Within optB88-vdW, orthorhombic BaZn$_{2}$O$_{3}$ [Immm] is found to have a compression modulus of 119 GPa.
Within r2SCAN+U, monoclinic BaFe(PO$_{4}$)$_{2}$ [C2/m] is found to have a Fe local moment of 3.77 μ_B.
tetragonal BaTiO$_{3}$(100) covered by cubic BeSe(110) was studied in r2SCAN+rVV10, where its work of separation W$_{sep}$ equals 0.55 J/m², its shortest interatomic distance across the interface equals 1.49 Å and its interface dipole equals 0.54 eV.
Within LDA, tetragonal VRuCoIn [P4mm] is found to have a net magnetization of 0.23 μB per atom.
M'-yttrium tantalate [P2/c] was studied in vdW-DF2, where its calculated VBM–CBM gap equals 4.01 eV. When YTaO4 (P2/c) is measured, the optical gap is 5.1 eV (at an unstated temperature, from absorption and luminescence, on a powder).
Within r2SCAN+rVV10, Ba2MgPd2Al [Ibam] is found to have a magnitude of the Mg quadrupole coupling constant of 1.77 MHz, a highest-frequency Mg NQR line of 0.530 MHz, a V$_{zz}$ at the Pd nucleus of 3.34 ×10²¹ V/m², a Pd-site field-gradient asymmetry parameter of 0.63, a magnitude of the Pd quadrupole coupling constant of 53.4 MHz and a highest-frequency Pd NQR line of 15.0 MHz.
Within r2SCAN, tetragonal Cu$_{12}$Al$_{3}$Ge [P4/mmm] is found to have a hyperbolic spectral bandwidth Δ(ħω) of 0.00 eV and a ⟨ε$_{2}$^inter⟩ (800–2500 nm) of 18.
trigonal HfSnSSe$_{3}$ [P3m1] (at 2 GPa) was studied in HSE06+D3, where its volume per atom equals 23.5 Å³ per atom.
monoclinic HfZr$_{2}$O [C2/c] was studied in r2SCAN+rVV10, where its rigidity modulus equals 73 GPa and its Young's modulus of elasticity equals 188 GPa.
Na4Ho3BiO8 [R-3m] was studied in r2SCAN, where its V$_{zz}$ at the Bi nucleus equals 6.32 ×10²¹ V/m², its Bi-site field-gradient asymmetry parameter equals 0.00, its magnitude of the Bi quadrupole coupling constant equals 64.5 MHz and its highest-frequency Bi NQR line equals 10.7 MHz.
Within r2SCAN+SOC, defect chalcopyrite HgAl$_{2}$Te$_{4}$ is found to have a Seebeck coefficient S (undoped, DOS scattering, 600 K) of -603 μV K⁻¹ and a Seebeck coefficient S (undoped, DOS scattering, 900 K) of -520 μV K⁻¹.
Within PBEsol, tetragonal Rh$_{4}$Co$_{2}$In$_{2}$BC [I4/mmm] is found to have a transverse sound velocity v$_{t}$ of the polycrystalline aggregate of 3.096 km s⁻¹ and an elastic-constant Debye temperature T$_{D}$ of 441.4 K.
Within r2SCAN, Bi3SnO7 [C2221] (remark: has imaginary modes) is found to have a largest imaginary phonon frequency of -226 cm-1.
hexagonal Y$_{10}$Sn$_{3}$Te$_{3}$ [P$\bar{6}$2m] was studied in r2SCAN, where its stiffness coefficient c$_{11}$ equals 128 GPa, its stiffness coefficient c$_{12}$ equals 48.9 GPa, its stiffness coefficient c$_{13}$ equals 28.4 GPa, its stiffness coefficient c$_{33}$ equals 115 GPa and its stiffness coefficient c$_{44}$ equals 34.2 GPa.
potassium sodium aluminum antimonide (K2NaAlSb2) [Ibam] was studied in r2SCAN+rVV10, where its heat of formation equals -0.61 eV/atom.
Within r2SCAN, orthorhombic Sr$_{3}$Rh$_{2}$Zn$_{3}$ [Pnma] is found to have an average net Bader charge per Sr atom of 1.28 e, an average net Bader charge per Rh atom of -1.34 e and an average net Bader charge per Zn atom of -0.39 e.
Ba2Pt3AuSb4 [P-4m2] was studied in r2SCAN+rVV10, where its optical absorption per unit volume of a small spherical particle in water between 400 and 700 nm equals 22 μm²/μm³ and its optical absorption per unit volume of a small spherical particle in water between 700 and 1350 nm equals 7.8 μm²/μm³.
Within HSE06, a neutral iridium-on-gallium antisite (Ir$_{Ga}$) in tetragonal SrRuIrGa$_{2}$ [I$\bar{4}$m2] (25-atom supercell) is found to have a density of states N(E) averaged over approximately E$_{F}$ ± 0.4 eV of 0.458 states/eV per atom.
MgMnAu2O6 [C2/c] was studied in r2SCAN+U, where its distance to the convex hull equals 166 meV/atom, its calculated density equals 8.06 g/cm3 and its SOC-corrected formation energy equals -1.165 eV/atom.
The arsenic-vacancy pair (As$_{N}$–V$_{Ga}$) in wurtzite gallium nitride [P6$_{3}$mc] was studied in HSE06 (remark: As_N–v_Ga(0) can rearrange into a lower defect; As_N–v_Ga can rearrange into a lower defect), where its acceptor ionization energy (0/-1) equals 2.13 eV and its charge-state transition level (0/-1) under the CBM equals 1.06 eV.
Within r2SCAN+SOC, electrons as charge carriers in chalcopyrite In$_{0.5}$Ga$_{0.5}$P [I$\bar{4}$2d] is found to have a peak relaxation-time-normalized power factor at room temperature of 23 ×10¹⁰ W/(m K² s), a peak relaxation-time-normalized power factor at 600 K of 73 ×10¹⁰ W/(m K² s) and a peak relaxation-time-normalized power factor at 900 K of 130 ×10¹⁰ W/(m K² s).
rhombohedral Ga$_{3}$AlBAs$_{5}$ [R3m] (cell parameters taken from Ga$_{3}$AlBP$_{5}$) was studied in PBEsol, where its lowest optical phonon frequency at Γ (imaginary shown as negative) equals 33.51 cm-1.
The (0001) surface of trigonal chromium diselenide (CrSe$_{2}$) [P$\bar{3}$m1] was studied in r2SCAN+rVV10, where its work function φ equals 6.10 eV.
hexagonal Sc$_{3}$Zr$_{3}$MnAs$_{2}$ [P$\bar{6}$2m] was studied in r2SCAN+SOC, where its orbital magnetic moment of zirconium with spins along the b axis equals -0.003 μ_B.
Within r2SCAN, tetragonal SrLaMgNbO$_{6}$ [I$\bar{4}$] is found to have an in-plane (ab) hole effective mass of 2.4 m_0 and a hole effective mass along the c axis of 2.9 m_0.
In on Hf's site next to Mg on Hf's site in monoclinic HfO2 [P21/c] was studied in HSE06, where its E$_{b}$ for In$_{Hf}$ (q = -1) + Mg$_{Hf}$ (q = 0) -> (In$_{Hf}$-Mg$_{Hf}$) (q = -1) (positive if bound) equals 0.52 eV and its E$_{b}$ for In$_{Hf}$ (q = -1) + Mg$_{Hf}$ (q = -2) -> (In$_{Hf}$-Mg$_{Hf}$) (q = -3) (positive if bound) equals -0.33 eV.
orthorhombic Zr$_{2}$TiNiIr$_{2}$Al$_{3}$ [Amm2] was studied in r2SCAN, where its N_4d(E$_{F}$) of Zr in states/(eV·Zr atom) equals 0.36, its N_3d(E$_{F}$) of Ti in states/(eV·Ti atom) equals 0.41, its N_3d(E$_{F}$) of Ni in states/(eV·Ni atom) equals 0.26, its N_5d(E$_{F}$) of Ir in states/(eV·Ir atom) equals 0.25 and its N_3p(E$_{F}$) of Al in states/(eV·Al atom) equals 0.24.
Within r2SCAN, orthorhombic strontium hafnate (SrHfO$_{3}$) [Pnma] is found to have a total (electronic + ionic) dielectric constant of 29.5. In the lab, it shows a static permittivity of 19 (approximate value).
rhombohedral barium orthophosphate (Ba$_{3}$(PO$_{4}$)$_{2}$) [R$\bar{3}$m] was studied in r2SCAN, where its V$_{zz}$ at the P nucleus equals -0.90 ×10²¹ V/m² and its P-site field-gradient asymmetry parameter equals 0.00.
Within PBEsol+DMFT, tetragonal Ru$_{3}$Rh$_{2}$NiAl$_{2}$ [P4/mmm] is found to have a largest long-lived d-shell local moment in the paramagnetic state of 0.180 μ_B, a highest instantaneous on-site magnetic moment of the d electrons of 1.633 μ_B and a quasi-particle mass in units of the bare band mass of 1.225.
Within r2SCAN, Y2Mo2Ge2C [C2/m] is found to have a stiffness coefficient c$_{44}$ of 105 GPa, a stiffness coefficient c$_{55}$ of 72.9 GPa, a stiffness coefficient c$_{66}$ of 73.2 GPa, a stiffness coefficient c$_{15}$ of 26.8 GPa, a stiffness coefficient c$_{25}$ of 1.6 GPa and a stiffness coefficient c$_{35}$ of -4.9 GPa.
CsLiCdS2 [I-4m2] was studied in HSE06, where its calculated smallest direct gap equals 3.203 eV.